Simulation summary

| Compound | Symmetry | System | Theory | Volume [Å³/atom] | expt. |
|---|---|---|---|---|---|
| SnSi3O8 | No. 42 | at 2 GPa | rigid-ion Morse (force field) | 20.0 | - |
| RbSbCl6 | No. 132 | - | DFT (PBE) | 35.9 | - |
| rock-salt HfB | Fm-3m | - | DFT (PBE) | 14.1 | - |
| ZrGeC2 | P3m1 | - | AM05 | 14.1 | - |
| U2ON2 | P3m1 | - | DFT (r2SCAN) | 14.2 | - |
| Mg3Ru2 | P4132 | - | DFT (r2SCAN) | 16.5 | volume = 16.63 Å³/atom (diffraction) |
| strontium ruthenium hydride SrRuH8 | No. 68 | - | DFT (r2SCAN) | 9.3 | - |
| hafnium niobium nitride HfNbN2 | No. 187 | - | SevenNet-0 (machine-learned potential) | 11.5 | - |
| VO(AsO4) | No. 85 | - | r2SCAN+rVV10 | 11.7 | VO(AsO4) (P21/c): volume = 11.92 Å³/atom (298 K, diffraction) |
| rubidium mercury iodide RbHgI3 | No. 2 | - | DFT (r2SCAN) | 59.8 | - |
| RbErO2 | R-3m | - | DFT (r2SCAN) | 16.6 | volume = 16.66 Å³/atom (diffraction) |
| Rh4Zn2TlSn intermetallic | No. 123 | - | DFT (r2SCAN) | 15.2 | - |
| ZnSiO3 | No. 167 | - | MACE-MPA-0 (machine-learned potential) | 11.2 | ZnSiO3 (C2/c): volume = 11.05 Å³/atom (diffraction) |
| Cs3Bi | Fm-3m | - | DFT (r2SCAN) | 51.5 | - |
| CoSn2 | I4/mcm | - | DFT (r2SCAN) | 18.0 | volume = 18.42 Å³/atom (diffraction) |
| TaVN | P4/nmm | - | PET-OMAD-S (machine-learned potential) | 11.3 | - |
| Li2Ce3P2O4 | No. 139 | - | DFT (r2SCAN) | 15.4 | - |
| cobalt palladium sulfide Co8PdS8 | No. 225 | - | DFT (r2SCAN) | 14.4 | - |
| PbLa2SbTe2 | No. 115 | - | DFT (r2SCAN) | 32.2 | - |
| lithium platinum hydride Li2PtH4 | No. 139 | - | r2SCAN+rVV10 | 9.4 | - |
| LaPdPb2 | P4/mmm | - | optB88-vdW | 27.3 | - |
| Cu3TeS3I | No. 160 | - | r2SCAN+rVV10 | 21.2 | - |
| Ca5As6P2 | No. 12 | - | DFT (r2SCAN) | 24.4 | - |
| AlB2-type HfB2 | P6/mmm | - | PET-OMAD-S (machine-learned potential) | 9.8 | volume = 9.90 Å³/atom (diffraction) |
| rubidium calcium tin fluoride Rb2CaSnF6 | No. 148 | - | DFT (r2SCAN) | 18.8 | - |
| CaYAgS3 | R3m | - | DFT (r2SCAN) | 23.3 | - |
| Cs2ICl | No. 123 | - | DFT (PBE) | 42.0 | - |
| CsBr4Cl | No. 62 | - | r2SCAN+rVV10 | 35.6 | - |
| magnesium hafnium titanium oxide Mg2HfTiO6 | No. 146 | - | r2SCAN+rVV10 | 10.7 | - |
| RhCuAl4 | I422 | - | SevenNet-l3i5 (machine-learned potential) | 15.2 | - |
| TaAl | P-3m1 | - | SCAN | 16.8 | - |
| barium iridium germanide BaIrGe3 | No. 107 | - | r2SCAN+rVV10 | 21.0 | - |